We ran DFT-PBEsol on the (100) surface of Ba2CdP2 in Cmc21 (4.4 Å film) and found that its surface formation energy is 0.61 J/m².
We ran DFT (LDA) on cubic K₂TaBiO₆ in Fm3̄m and found that its formation enthalpy is -2.22 eV atom⁻¹.
When hexagonal BaIr₂In₉ in P6/mmm is calculated with DFT (r2SCAN), the ε_2^inter(3 eV) is 13 and the ε_2^inter(5 eV) is 7.7.
We ran PET-MAD-S 1.6 (machine-learned potential) on C15 TaV2 in Fd-3m and found that its atomic volume is 14.9 Å³ per atom. In the lab, it shows a volume of 15.29 Å³/atom (diffraction).
We ran DFT (r2SCAN) on tetragonal V₂FePt in P4/mmm and found that its EFG tensor eigenvalue V_zz for V is -1.14 ×10²¹ V/m², its EFG asymmetry parameter η at the V site is 0.09, its magnitude of the V quadrupole coupling constant is 1.43 MHz, its V NQR frequency ν_NQR (highest line) is 0.306 MHz, its EFG tensor eigenvalue V_zz for Fe is -4.18 ×10²¹ V/m² and its EFG asymmetry parameter η at the Fe site is 0.00.
When the (100) surface of A15 V3Ir in Pm-3n (ending in half a plane of V over V2Ir) is calculated with DFT (r2SCAN), the isotropic part of the surface stress tensor (positive for tension) is 3.1 N/m.
When the TaNi₂(001) [I4/mmm]/copper indium sulfide (110) [I4̄2d] interface is calculated with r2SCAN+rVV10 (remark: this method failed a lab check: work of separation), the interfacial work of separation is 2.29 J/m².
When monoclinic ordered Sr₂.₅Ca₂.₅Mg in C2/m is calculated with DFT (r2SCAN), the nearest-neighbour Ca–Mg distance is 3.50 angstrom, the nearest-neighbour Sr–Mg distance is 3.68 angstrom, the nearest-neighbour Sr–Ca distance is 3.76 angstrom and the Ca–Ca nearest-neighbor distance is 4.04 angstrom.
When monoclinic Ta₃SCl₇ in Cm is calculated with r2SCAN+rVV10 shifted to the HSE06 gap, the refractive index for 589 nm light polarised parallel to the b-axis is 1.60, the n (λ = 589 nm, E at 3° to a) is 1.87 and the RI at 589 nm (close to the ab-plane normal) is 2.15.
We ran r2SCAN + spin-orbit coupling on tetragonal HfSiTe in P4/nmm (remark: The undoped crystal's own electrons and holes change the coefficient by 10 μV/K or more up to 10²¹ per cm³ at 300 K, up to 10²¹ at 600 K and up to 10²¹ at 900 K, and the second set's often at heavier doping and lower temperature too. Those values, of which some even have their sign reversed, hang on the overlap, and on giving electrons and holes the same relaxation time. r2SCAN can close a real gap. HSE06 gives these bands no gap) and found that its S (undoped, 300 K) is -2 uV/K and its S (undoped, 900 K) is -4 uV/K.
We ran r2SCAN+rVV10 on orthorhombic SrAl₂Se₄ in Cccm (T = 300 K) and found that its median speed of the phonons responsible for heat conduction along the easiest heat-flow direction is 1.6 km s⁻¹ and its median relaxation time of heat-carrying phonons along the highest-κ direction is 9.1 ps.
When monoclinic CaZn₂Br₆·6H₂O in C2/m is calculated with hybrid DFT (HSE06), the theoretical smallest direct band-gap energy E_g,dir is 5.02 eV and the theoretical E_g (with SOC) is 4.94 eV.
When monoclinic YCrW₂O₈ in P2/c is calculated with r2SCAN+U, the elastic stiffness constant C44 is 85.3 GPa, the elastic stiffness constant C55 is 92.8 GPa, the elastic stiffness constant C66 is 67.5 GPa, the elastic stiffness constant C15 is -16.8 GPa, the elastic stiffness constant C25 is 25.0 GPa and the elastic stiffness constant C35 is -18.7 GPa.
When H in an interstitial position (Hᵢ) in monoclinic Zn₂Sn₂As₃N in C2 (in the growth limit that most favours this defect) is calculated with r2SCAN with HSE06 band edges, the formation energy in the 0 charge state with the Fermi level at the valence band maximum is 0.47 eV.
We ran DFT (r2SCAN) on tetragonal NaPdPS₄ in I4/mcm and found that its atomic volume is 23.9 Å³ per atom. Experimentally, it has a volume of 23.33 Å³/atom (diffraction).
We ran hybrid DFT (HSE06) on monoclinic Ag₃InCl₈ in C2/m and found that its maximum absolute local magnetic moment on Ag (atomic-sphere integration) is 0.29 Bohr magnetons and its maximum absolute local magnetic moment on Cl (atomic-sphere integration) is 0.20 Bohr magnetons.